{"compound": "Au2 Ca1 Ga2 Sc1", "space_group": "#164", "method": "HSE06 hybrid DFT", "remark": "without LO-TO splitting", "highest zone-center phonon frequency [cm-1]": 225}
{"compound": "Au1 Ce1 Rb1 S3", "space_group": "#63", "method": "r2SCAN+rVV10", "electron density of states mass [m_e]": 33, "effective density of conduction states at 300 K [per cm³]": 4.7e+21, "distance to the next conduction band [eV]": 0.00, "hole mass [m_e]": 1.6, "hole density of states mass [m_e]": 3.2, "effective density of valence states at 300 K [per cm³]": 1.4e+20}
{"compound": "2H-MoS2", "space_group": "P63/mmc", "system": "W on Mo's site next to a vacancy of Mo", "method": "HSE06 hybrid DFT", "remark": "shallow levels aren't counted", "highest stable charge [e]": 0}
{"compound": "Nb2Mn3Ge", "space_group": "R-3m", "method": "r2SCAN meta-GGA", "bulk modulus [GPa]": 127}
{"compound": "Ag1 Hg1 Sr2", "space_group": "#38", "method": "GGA-PBEsol", "volume [Å³/atom]": 31.2}
{"compound": "Bi1 Ca2 Mg1 Sb1", "space_group": "#36", "method": "r2SCAN meta-GGA", "volume [Å³/atom]": 30.6}
{"compound": "Cs1 Cu2 F7 Tl2", "space_group": "#71", "method": "r2SCAN meta-GGA", "formation energy [eV/atom]": -2.05}
{"compound": "F-43m CuI(110) deposited on P3m1 CuScS2(11-20)", "method": "r2SCAN+rVV10", "work of separation [J/m²]": 0.44, "shortest distance across [Å]": 2.17, "interface dipole [eV]": 0.80}
{"compound": "BiAmO3", "space_group": "C2/m", "method": "r2SCAN meta-GGA", "electrons per atom (filled shells, Am 5f)": 6.2, "band centre from the valence band top (filled shells, Am 5f) [eV]": -0.96, "electrons per atom (filled shells, O 2p)": 4.9, "band centre from the valence band top (filled shells, O 2p) [eV]": -4.21}
{"compound": "Be1 La3 S7 Ti1", "space_group": "#173", "method": "r2SCANh", "formation energy [eV/atom]": -2.15}
{"compound": "F18 Mn7", "space_group": "#2", "method": "r2SCAN+U", "other spins edge below the valence band top [eV]": 3.15, "other spins edge above the conduction band bottom [eV]": 3.08}
{"compound": "O6 Sc1 Te1 Y1", "space_group": "#163", "method": "r2SCAN meta-GGA", "electrons per atom (filled shells, Y 4d)": 1.0, "band centre from the valence band top (filled shells, Y 4d) [eV]": -2.57, "electrons per atom (filled shells, Sc 3d)": 1.1, "band centre from the valence band top (filled shells, Sc 3d) [eV]": -2.34, "electrons per atom (filled shells, Te 5s)": 0.7, "band centre from the valence band top (filled shells, Te 5s) [eV]": -8.73}
{"compound": "rock-salt YN", "space_group": "Fm-3m", "system": "Mg on Y's site", "method": "r2SCAN with HSE06 band edges", "transition level above valence band (0/-1) [eV]": 0.00, "transition level below conduction band (0/-1) [eV]": 1.10}
{"compound": "RbC2O2", "space_group": "C2/m", "method": "r2SCAN meta-GGA", "field gradient Vzz (Rb) [×10²¹ V/m²]": 2.91, "field gradient's asymmetry (Rb)": 0.51, "quadrupole coupling size (Rb) [MHz]": 9.39, "highest NQR line (Rb) [MHz]": 4.90, "field gradient Vzz (C) [×10²¹ V/m²]": 3.45, "field gradient's asymmetry (C)": 0.44}
{"compound": "Ru6 Ti5", "space_group": "#71", "system": "(100) in-plane biaxial strain of -1%", "method": "GGA-PBEsol", "density of states within about 0.4 eV of the Fermi level [states/eV per atom]": 0.695, "energy relative to the unstrained cell [meV/atom]": 3.450, "mean in-plane stress, positive in tension [GPa]": -3.396}
{"compound": "C1 N5 Ta5 Ti1", "space_group": "#156", "method": "r2SCAN meta-GGA", "phonon-limited resistivity at 300 K [μΩ cm]": 33.1}
{"compound": "Bi4SnS7", "space_group": "P-3m1", "system": "S vacancy, site 2d at 1/3 2/3 0.92, in the growth that favours it most", "method": "r2SCAN+rVV10 with HSE06 band edges", "remark": "further charges may be stable", "formation energy with Fermi level in mid gap [eV]": -0.03}
{"compound": "SrAlSn", "space_group": "P-6m2", "method": "r2SCAN meta-GGA", "states at Fermi level with spin-orbit coupling [per eV per atom]": 0.32}
{"compound": "gallium monophosphide", "system": "geometry: r2SCAN", "method": "AFQMC", "remark": "in a supercell of 8 atoms, carried to the infinite crystal by the RPA", "volume [Å³/atom]": 20.1, "lab value": "volume = 20.24 Å³/atom (diffraction)"}
{"compound": "Cd1 F6 Mo1 Tl2", "space_group": "#225", "method": "r2SCAN+U", "daylight through a 10 nm film [%]": 88, "mean interband ε2 from 800 to 2500 nm": 4.4}
{"compound": "Mn1 Pt6 Sc5", "space_group": "#71", "method": "r2SCAN meta-GGA", "states at the Fermi level per eV per atom of its element (Sc 3d)": 0.48, "states at the Fermi level per eV per atom of its element (Mn 3d)": 0.18, "states at the Fermi level per eV per atom of its element (Pt 5d)": 0.22}
{"compound": "C2 Ge1 P1 Ti4", "space_group": "#187", "system": "neutral P antisite on the Ge site, 32-site supercell", "method": "r2SCAN meta-GGA", "mean outward shift of the defect site's first shell of neighbours [Å]": -0.049, "largest shift of a host atom [Å]": 0.053}
{"compound": "Ag6 Au1 Bi1", "space_group": "#187", "method": "r2SCAN meta-GGA", "elastic constant (C11) [GPa]": 120, "elastic constant (C12) [GPa]": 81.4, "elastic constant (C13) [GPa]": 73.1, "elastic constant (C33) [GPa]": 143, "elastic constant (C44) [GPa]": 21.6}
{"compound": "Ge1 O6 Sc1 Ta1", "space_group": "#102", "method": "r2SCAN meta-GGA", "mean electron effective mass [m_e]": 1.12}
{"compound": "La3Co3In", "space_group": "Cmcm", "method": "r2SCAN meta-GGA", "net magnetic moment [μB/atom]": 0.00}
{"compound": "amorphous Si28Ga10Se62", "method": "r2SCAN+rVV10", "remark": "a learned potential made the glass", "density [g/cm³]": 3.61}
{"compound": "Mo3Se2Te2", "space_group": "#148", "system": "statistically disordered mixed crystal", "method": "r2SCAN meta-GGA", "volume [Å³/atom]": 24.3}
{"compound": "3R-MoSe2", "space_group": "R3m", "system": "at 600 K", "method": "r2SCAN+rVV10", "median speed (heat carriers along the worst direction) [km/s]": 1.3, "median lifetime (heat carriers along the worst direction) [ps]": 53}
{"compound": "As2 Li8 Se1", "space_group": "#71", "method": "r2SCAN meta-GGA", "mean electron effective mass [m_e]": 0.44}
{"compound": "C10H7Br2NO3S", "space_group": "#2", "method": "DFT-LDA", "remark": "doubtful: it includes the strain energy of another functional's geometry", "formation energy [eV/atom]": -0.30}
{"compound": "pentacopper silicide", "space_group": "#12", "system": "in the Cu5Ge lattice", "method": "GGA-PBEsol", "density of states within about 0.2 eV of the Fermi level [states/eV per atom]": 0.300}
{"compound": "Be4 Po1 Te4 Zn1", "space_group": "#160", "system": "H interstitial", "method": "r2SCAN, against HSE06's band edges", "defect's donor level, below the conduction-band bottom [eV]": 1.82, "defect's acceptor level, above the valence-band top [eV]": 0.46, "defect's deepest level, from the nearer band edge [eV]": 0.46, "formation energy of interstitial H⁺ at the valence-band top, from H2 gas [eV]": 1.66}